First-principles data

| Formula | Symmetry | Case | Functional | Volume [Å³ per atom] | measured |
|---|---|---|---|---|---|
| ordered GaSb₀.₅P₀.₅ | P4̄m2, #115 | - | DFT-LDA | 24 | - |
| KBa₇Sr₇GdO₃₂ | P1, #1 | - | r2SCAN meta-GGA | 16 | - |
| AgRuY₂C | P4/mmm, #123 | - | r2SCAN meta-GGA | 19 | - |
| BiSnIn₄ | Pmmn, #59 | - | r2SCAN meta-GGA | 28 | - |
| BaYGe | P4/nmm | - | r2SCAN meta-GGA | 33 | - |
| Li₂RbI₂Br | Pmn2₁, #31 | - | r2SCAN+rVV10 | 36 | - |
| MnNiF₆ | R3̄, #148 | - | r2SCAN+U | 11 | - |
| Zn₃MgBa₄Ge₄ | I4̄2m, #121 | - | SevenNet-l3i5 (machine-learned potential) | 28 | - |
| TaHfSe₂Te₂ | P3̄m1, #164 | - | r2SCAN+rVV10 | 26 | - |
| 3R-AlCuO₂ | - | -2% biaxial strain in the (11-20) plane | DFT (PBEsol) | 10 | unstrained AlCuO2 (R-3m): volume = 10.04 Å³/atom (diffraction) |
| LiFeP2O7 | P21 | - | r2SCAN+U | 12 | volume = 11.60 Å³/atom (diffraction) |
| Hg₄BeSe₅ | I4̄, #82 | +0.8% biaxial strain in the (100) plane | PET-OMat-S (machine-learned potential) | 28 | - |
| Pt₈Ti₂Ge | Immm, #71 | - | r2SCAN meta-GGA | 16 | - |
| 3R-TaSe₂ | - | at 6 GPa | DFT-LDA | 19 | TaSe2 (P63/mmc) at ambient pressure: volume = 21.75 Å³/atom (diffraction) |
| Bi₂Sc₂K₂O | I4/mmm, #139 | - | r2SCAN+rVV10 | 27 | - |
| Zr₃Te₂ | I4/mmm, #139 | - | HSE06+D3(BJ) | 23 | - |